Simulation summary

[DFT-PBEsol] layered LiCoO2 (R-3m): a-axis lattice constant = 2.815 Å, unit cell dimension c = 13.82 Å, theoretical density = 5.143 g/cm3, average nearest-neighbour interatomic distance = 1.952 Å, shortest Co–neighbor distance in the first coordination shell = 1.908 Å, longest Co–X distance (X = first-shell neighbor) = 1.908 Å; vs experimental value: a = 2.816, c = 14.056 Å (alpha-NaFeO2 type), density = 5.1 g/cm³
[DFT-PBEsol] B2 AlCo, under 15 GPa: a-axis lattice constant = 2.760 Å, theoretical density = 6.784 g/cm3, average nearest-neighbour interatomic distance = 2.390 Å, shortest Al–neighbor distance in the first coordination shell = 2.390 Å, longest Al–X distance (X = first-shell neighbor) = 2.390 Å, ΔV/V0 = -6.497 %; vs experimental value: AlCo (β, Pm-3m) at ambient pressure: a = 2.854 Å; AlCo (B2, Pm-3m) at ambient pressure: density = 6.14 g/cm³ (from lattice parameters)
[DFT-PBEsol] AlTi₂C MAX phase (P6₃/mmc, #194), biaxial ε∥ = -0.75%, (0001) plane: a-axis lattice constant = 3.015 Å, unit cell dimension c = 13.69 Å, theoretical density = 4.152 g/cm3, average nearest-neighbour interatomic distance = 2.278 Å, shortest Al–neighbor distance in the first coordination shell = 2.869 Å, longest Al–X distance (X = first-shell neighbor) = 3.015 Å; vs experimental value: unstrained AlTi2C (P63/mmc): a = 3.063, c = 13.645 Å (powder, X-ray diffraction), density = 4.11 g/cm³
[DFT-PBEsol] MoTi (P2₁/m, #11): a-axis lattice constant = 2.769 Å, b-axis length = 4.487 Å, unit cell dimension c = 5.116 Å, theoretical density = 7.697 g/cm3, average nearest-neighbour interatomic distance = 2.628 Å, β (conventional cell) = 102.5 deg
[DFT-PBEsol] anti-NiAs-type NbN, under 12 GPa: a-axis lattice constant = 2.927 Å, unit cell dimension c = 5.447 Å, theoretical density = 8.788 g/cm3, average nearest-neighbour interatomic distance = 2.170 Å, shortest Nb–neighbor distance in the first coordination shell = 2.170 Å, longest Nb–X distance (X = first-shell neighbor) = 2.170 Å; vs experimental value: NbN (P63/mmc) at ambient pressure: a = 2.967, c = 5.538 Å (diffraction); NbN (fcc, Fm-3m) at ambient pressure: density = 8.4 g/cm³ (298 K)
[DFT (r2SCAN)] chalcopyrite GaAgS₂: a-axis lattice constant = 5.749 Å, unit cell dimension c = 10.40 Å; vs experimental value: a = 5.755, c = 10.28 Å (chalcopyrite, 298 K)
[DFT (r2SCAN)] AlGaPAs (Pmm2, #25), Zn atom occupying an Al lattice site, 25% Zn doping: a-axis lattice constant = 3.918 Å, b-axis length = 3.931 Å, unit cell dimension c = 5.570 Å, ⟨d⟩ from the doped site to its 4 NNs = 2.392 Å, per-atom volume change ΔV/V0 = -0.491 %
[DFT-PBEsol] ScGaN2 (R-3m), +0.5% biaxial strain in the (0001) plane: a-axis lattice constant = 3.121 Å, unit cell dimension c = 14.72 Å, theoretical density = 5.727 g/cm3, average nearest-neighbour interatomic distance = 2.168 Å, shortest N–neighbor distance in the first coordination shell = 2.156 Å, longest N–X distance (X = first-shell neighbor) = 2.204 Å
[DFT-PBEsol] rock-salt HfN (Fm-3m): a-axis lattice constant = 4.501 Å, theoretical density = 14.02 g/cm3, average nearest-neighbour interatomic distance = 2.251 Å, shortest Hf–neighbor distance in the first coordination shell = 2.251 Å, longest Hf–X distance (X = first-shell neighbor) = 2.251 Å; vs experimental value: a = 4.5 Å (NaCl type), density = 14 g/cm³
[DFT-PBEsol] hexagonal InGaO3 (P63/mmc), at 3 GPa: a-axis lattice constant = 3.312 Å, unit cell dimension c = 12.00 Å, theoretical density = 6.775 g/cm3, average nearest-neighbour interatomic distance = 1.981 Å, shortest O–neighbor distance in the first coordination shell = 1.912 Å, longest O–X distance (X = first-shell neighbor) = 2.181 Å; vs experimental value: InGaO3 (P63/mmc) at ambient pressure: a = 3.31, c = 12.039 Å (database record of J. Inorg. Nucl. Chem. 30)
[DFT-PBEsol] rocksalt SnTe: a-axis lattice constant = 6.279 Å, theoretical density = 6.607 g/cm3, average nearest-neighbour interatomic distance = 3.140 Å, Sn–neighbour distance averaged over the 6 closest atoms = 3.140 Å; vs experimental value: a = 6.285 Å (NaCl type (B1)), density = 6.48 g/cm³
[DFT-PBEsol] InSc₂N₃ (I4/mmm, #139), ε_[001] = -1.2%, uniaxial: a-axis lattice constant = 3.206 Å, unit cell dimension c = 13.50 Å, theoretical density = 5.906 g/cm3, average nearest-neighbour interatomic distance = 2.203 Å, shortest Sc–neighbor distance in the first coordination shell = 2.171 Å, longest Sc–X distance (X = first-shell neighbor) = 2.267 Å
[DFT (r2SCAN)] AlGa₃Sb₄ (Pmm2, #25), Te atom occupying a Sb lattice site (next to 2 Al and 2 Ga), 1 out of 16: a-axis lattice constant = 4.351 Å, b-axis length = 8.748 Å, unit cell dimension c = 6.175 Å, ⟨d⟩ from the doped site to its 4 NNs = 2.765 Å, per-atom volume change ΔV/V0 = 1.255 %
[DFT-PBEsol] cubic BAs (F-43m), +3.6% uniaxial strain along [111]: a-axis lattice constant = 4.825 Å, theoretical density = 5.074 g/cm3, average nearest-neighbour interatomic distance = 2.077 Å, shortest B–neighbor distance in the first coordination shell = 2.077 Å, longest B–X distance (X = first-shell neighbor) = 2.127 Å, average transverse strain = -0.336 %; vs experimental value: unstrained BAs (F-43m): density = 5.22 g/cm³; unstrained BAs (zincblende, F-43m): a = 4.783 Å (single crystal)
[DFT-PBEsol] MgZnSSe (P3m1): a-axis lattice constant = 3.968 Å, unit cell dimension c = 6.572 Å, theoretical density = 3.719 g/cm3, average nearest-neighbour interatomic distance = 2.417 Å, shortest Se–neighbor distance in the first coordination shell = 2.435 Å, longest Se–X distance (X = first-shell neighbor) = 2.501 Å
[DFT-PBEsol] hcp Ru (P6₃/mmc, #194), under 4.5 GPa: a-axis lattice constant = 2.677 Å, unit cell dimension c = 4.233 Å, theoretical density = 12.78 g/cm3, average nearest-neighbour interatomic distance = 2.621 Å, shortest Ru–neighbor distance in the first coordination shell = 2.621 Å, longest Ru–X distance (X = first-shell neighbor) = 2.677 Å; vs experimental value: Ru (hcp, P63/mmc) at ambient pressure: density = 12.3 g/cm³ (293 K); Ru (hex, P63/mmc) at ambient pressure: a = 2.7 Å
[DFT-PBEsol] wurtzite AlN, biaxial ε∥ = +1%, (0001) plane: a-axis lattice constant = 3.152 Å, unit cell dimension c = 4.964 Å, theoretical density = 3.187 g/cm3, average nearest-neighbour interatomic distance = 1.907 Å, shortest N–neighbor distance in the first coordination shell = 1.907 Å, longest N–X distance (X = first-shell neighbor) = 1.911 Å; vs experimental value: unstrained AlN (wurtzite, P63mc): a = 3.11, c = 4.97 Å, density = 3.3 g/cm³ (298 K)
[DFT-PBEsol] Zn₂SSe (P4̄m2, #115): a-axis lattice constant = 3.883 Å, unit cell dimension c = 5.490 Å, theoretical density = 4.851 g/cm3, average nearest-neighbour interatomic distance = 2.357 Å, shortest S–neighbor distance in the first coordination shell = 2.336 Å, longest S–X distance (X = first-shell neighbor) = 2.336 Å
[DFT-PBEsol] ZnO (F-43m): a-axis lattice constant = 4.551 Å, theoretical density = 5.736 g/cm3, average nearest-neighbour interatomic distance = 1.971 Å, shortest O–neighbor distance in the first coordination shell = 1.971 Å, longest O–X distance (X = first-shell neighbor) = 1.971 Å; vs experimental value: a = 4.47 Å (zinc-blende); ZnO (P63mc): density = 5.6 g/cm³ (pigment)
[DFT-PBEsol] delafossite InCuO₂: a-axis lattice constant = 3.310 Å, unit cell dimension c = 17.31 Å, theoretical density = 6.380 g/cm3, average nearest-neighbour interatomic distance = 1.915 Å; vs experimental value: a = 3.292, c = 17.388 Å (delafossite)
[DFT-PBEsol] AlCoAg (I4mm, #107): a-axis lattice constant = 2.884 Å, unit cell dimension c = 9.664 Å
[DFT-PBE] PtCoRuSi₆ (Imm2, #44), biaxial ε∥ = -0.75%, (100) plane: a-axis lattice constant = 3.884 Å, b-axis length = 6.135 Å, unit cell dimension c = 10.88 Å, theoretical density = 6.709 g/cm3, average nearest-neighbour interatomic distance = 2.336 Å, shortest Co–neighbor distance in the first coordination shell = 2.300 Å
[DFT-PBEsol] W₂CSi (P6̄m2, #187): a-axis lattice constant = 2.969 Å, unit cell dimension c = 6.502 Å, theoretical density = 13.64 g/cm3, average nearest-neighbour interatomic distance = 2.288 Å
[DFT-PBEsol] CoNiSi4 (P4/mmm): a-axis lattice constant = 3.774 Å, unit cell dimension c = 5.324 Å, theoretical density = 5.035 g/cm3, average nearest-neighbour interatomic distance = 2.301 Å
[DFT-PBEsol] SnAlN₂Br (I4̄m2, #119): a-axis lattice constant = 3.696 Å, unit cell dimension c = 11.34 Å, theoretical density = 5.440 g/cm3, average nearest-neighbour interatomic distance = 2.031 Å, shortest interatomic distance = 1.810 Å
[DFT (r2SCAN)] BaCO₃ (R3m, #160), ε_[0001] = +1.5%, uniaxial: a-axis lattice constant = 5.350 Å, theoretical density = 4.357 g/cm3, average nearest-neighbour interatomic distance = 1.583 Å, shortest O–neighbor distance in the first coordination shell = 1.294 Å, longest O–X distance (X = first-shell neighbor) = 1.294 Å; vs experimental value: unstrained BaCO3 (witherite, Pnma): density = 4.3 g/cm³
[DFT-PBEsol] AlNaSi (P4/nmm, #129): a-axis lattice constant = 4.106 Å, unit cell dimension c = 7.302 Å, theoretical density = 2.106 g/cm3, average nearest-neighbour interatomic distance = 2.745 Å; vs experimental value: a = 4.119, c = 7.362 Å (polycrystal)
[DFT (r2SCAN)] NaNCO (R3m, #160), biaxial ε∥ = +1%, (0001) plane: a-axis lattice constant = 3.597 Å, unit cell dimension c = 15.00 Å, theoretical density = 1.927 g/cm3, average nearest-neighbour interatomic distance = 1.506 Å, shortest N–neighbor distance in the first coordination shell = 1.186 Å, longest N–X distance (X = first-shell neighbor) = 1.186 Å; vs experimental value: unstrained NaNCO (F5_1 type, R3m): density = 1.937 g/cm³; unstrained NaNCO (R3m): a = 3.576, c = 15.1 Å
[DFT (LDA)] Ga₆Fe₆Hf (Immm, #71): a-axis lattice constant = 4.863 Å, b-axis length = 8.113 Å, unit cell dimension c = 8.362 Å, theoretical density = 9.381 g/cm3, average nearest-neighbour interatomic distance = 2.467 Å, shortest Fe–neighbor distance in the first coordination shell = 2.419 Å
[DFT-PBEsol] antifluorite Li₂Te, ε_[111] = -1.2%, uniaxial: a-axis lattice constant = 6.432 Å, theoretical density = 3.531 g/cm3, average nearest-neighbour interatomic distance = 2.770 Å, shortest Li–neighbor distance in the first coordination shell = 2.770 Å, longest Li–X distance (X = first-shell neighbor) = 2.790 Å, average transverse strain = 0.239 %; vs experimental value: unstrained Li2Te (Fm-3m): a = 6.517 Å; unstrained Li2Te (fluorite, Fm-3m): density = 3.39 g/cm³ (X-ray)
[DFT-PBE] Ni₂CoFeB₂ (Fmm2, #42): a-axis lattice constant = 4.210 Å, b-axis length = 7.193 Å, unit cell dimension c = 7.048 Å, theoretical density = 7.899 g/cm3, average nearest-neighbour interatomic distance = 2.132 Å, shortest interatomic distance = 2.105 Å
[DFT-PBEsol] delafossite AlCuO₂ (R3̄m, #166), under 12 GPa: a-axis lattice constant = 2.779 Å, unit cell dimension c = 16.76 Å, theoretical density = 5.447 g/cm3, average nearest-neighbour interatomic distance = 1.839 Å, shortest Cu–neighbor distance in the first coordination shell = 1.828 Å, longest Cu–X distance (X = first-shell neighbor) = 1.828 Å; vs experimental value: AlCuO2 (R-3m) at ambient pressure: a = 2.863, c = 16.979 Å (diffraction); AlCuO2 (delafossite, R-3m) at ambient pressure: density = 5.06 g/cm³